When C12H24N3O12Tb [R3, #146] is calculated with r2SCAN+rVV10, the me* in the ab plane is 16 mₑ and the conduction-band effective mass along c is 5.6 mₑ. When CoF2(101) on TiO2(101) [P4_2/mnm] is calculated with r2SCAN+rVV10, the work of separation W_sep is 2.27 J m⁻², the minimum interfacial distance is 2.02 Å and the potential step due to the interface dipole is 0.401 eV. In experiments on Sr2SnO4 (I4/mmm), the bulk modulus is 122 GPa (powder, synchrotron XRD in a diamond anvil cell). We ran r2SCAN on Sr2SnO4 [Imma] and found that its bulk modulus B0 is 98 GPa. We ran r2SCAN on ZrNiCuGa [F-43m, #216] and found that its zirconium 4d occupation number per atom is 3.3, its normalized first moment of the occupied Zr 4d projected density of states about EF is -2.64 eV, its nickel 3d occupation number per atom is 8.8, its normalized first moment of the occupied Ni 3d projected density of states about EF is -1.90 eV, its copper 3d occupation number per atom is 9.7 and its normalized first moment of the occupied Cu 3d projected density of states about EF is -3.53 eV. We ran PBEsol on La2YFe3Si6 [C2/m] and found that its longitudinal sound speed in the polycrystalline material is 6.044 km/s, its transverse elastic wave velocity in the polycrystal is 3.218 km/s and its elastic Debye temperature θD is 415.5 K. When Mg6PdIn5 [Cmmm] is calculated with r2SCAN, the g(EF) is 0.34 per eV per atom. We ran r2SCAN on NbRhPtCu [I-4m2, #119] and found that its ρλ figure of merit along the worst transport axis is 14.2 ×10⁻¹⁶ Ω m². We ran HSE06 + spin-orbit coupling on ScCuSi [P-62m] and found that its intrinsic a-axis thermopower at 300 K is -10 uV/K, its intrinsic a-axis thermopower at 600 K is -15 uV/K, its intrinsic a-axis thermopower at 900 K is -12 uV/K, its undoped thermopower at 300 K with ∇T along c is -9 uV/K, its undoped thermopower at 600 K with ∇T along c is -16 uV/K and its undoped thermopower at 900 K with ∇T along c is -16 uV/K. When SrEu2NpO6 [C2/m] is calculated with r2SCAN+U, the net magnetization is 0.00 Bohr magnetons per atom. Experimentally, CuInW2O8 (C2/c) has a volume of 11.68 Å³/atom (diffraction). We ran PET-MAD-S 1.6 (machine-learned potential) on CuInW2O8 [C2/c] and found that its average volume per atom is 11.6 A^3/atom. When TbMo6Se8 [R-3] is calculated with r2SCAN, the ε2^inter(0.5 eV) is 8.4, the ε2^inter(0.75 eV) is 3.9, the ε2^inter(1 eV) is 2.4, the ε2^inter(1.25 eV) is 3.3, the ε2^inter(1.5 eV) is 5.0 and the ε2^inter(2 eV) is 12. We ran HSE06 on KCdClF2 [P4/mmm, #123] and found that its calculated electronic band gap is 4.63 eV.